{"formula": "orthorhombic LaV₃O₉", "sg": "C222₁", "xc": "DFT (r2SCAN)", "minimum vanadium–oxygen bond distance d_min [Å]": 1.64, "minimum lanthanum–oxygen bond distance d_min [Å]": 2.45}
{"formula": "Ca3Ga2GeSi", "sg": "Imm2", "xc": "DFT (r2SCAN)", "interband contribution to ε2 at 3 eV": 15, "interband contribution to ε2 at 5 eV": 7.3}
{"formula": "monoclinic SrScTe₃", "sg": "C2/m", "xc": "DFT (PBEsol)", "ΔEf [eV atom⁻¹]": -1.19}
{"formula": "La2AgZn3Ga4", "sg": "P-4m2", "xc": "DFT (r2SCAN)", "remark": "metallic, and in good metals electrons carry most of the heat", "K/μ": 1.81, "longitudinal sound velocity vL [km/s]": 4.41, "speed of sound (transverse waves) [km/s]": 2.49, "average sound velocity [km/s]": 2.77, "Debye temp. [K]": 304, "κ_min [W/mK]": 0.71}
{"formula": "alpha-GaO(OH)", "sg": "Pnma", "xc": "HSEsol", "computed smallest direct gap [eV]": 5.65, "computed electronic band gap Eg with SOC included [eV]": 5.65, "mass per unit volume [g/cm3]": 5.35, "energy relative to competing phases [meV/atom]": -17, "experiment": "density 5.23 g/cm³ (orthorhombic, 298 K); GaO(OH) (Pnma): band gap 5.27 eV (film); GaO(OH) (α, Pnma): optical gap 5.27 eV (direct allowed transition, sol-gel dip-coated film on quartz, UV-VIS absorption)"}
{"formula": "monoclinic Pb₄CdTe₂Se₃", "sg": "Cm", "xc": "BEEF-vdW", "remark": "doubtful: the cell and its end members may not have kept one structure", "ΔH_mix relative to Pb₄CdTe₅ (I4/m) and Pb₄CdSe₅ (I4/m) [meV/atom]": 11.24}
{"formula": "rhombohedral BiSb₃Te₆", "sg": "R3̄m", "xc": "r2SCAN+rVV10", "average second-order on-site IFC of Bi atoms [N/m]": 73, "average second-order on-site IFC of Sb atoms [N/m]": 65, "average second-order on-site IFC of Te atoms [N/m]": 65}
{"formula": "tetragonal Sr₂Pd₃AlGe₄", "sg": "P4̄m2", "xc": "DFT (r2SCAN)", "4p-projected electron count per Ge site in the occupied bands": 3.1, "centre of gravity of the occupied Ge 4p states with respect to the Fermi energy [eV]": -2.98}